DFT results

PET-OMAD-S (machine-learned potential) predicts that zinc-blende InSb has an average linear thermal expansion coefficient at room temperature of 0.191 ppm/K, a heat-capacity-weighted average of the mode Grüneisen parameters at room temperature of 0.023, a heat capacity at room temperature under constant pressure of 48.34 J/(mol K) and a 298.15 K entropy of 87.62 J/(mol K). Experimentally, it has a linear thermal expansion coefficient of 5.04 10⁻⁶/K (300 K, handbook value), a Grüneisen parameter of 0.56 (high-temperature value, thermal expansion), a heat capacity of 49.2 J/(mol K) (zincblende, 300 K) and a standard entropy of 87.1 J/(mol K) (cubic, 298 K).